Computed values

Compound & Symmetry & Functional & Magnetization M [Bohr magnetons per atom] & measured \\
\hline
La2NbO5 & Pnma & r2SCAN meta-GGA & 0.12 & - \\
CoPt & Cmcm & r2SCAN meta-GGA & 1.25 & CoPt (P4/mmm): saturation moment per atom = 1.2 μB (magnetization) \\
Ga2Te & Pm & r²SCAN+rVV10 & 0.00 & - \\
BeMn3O4 & I-42m & HSE06 hybrid DFT & 0.00 & - \\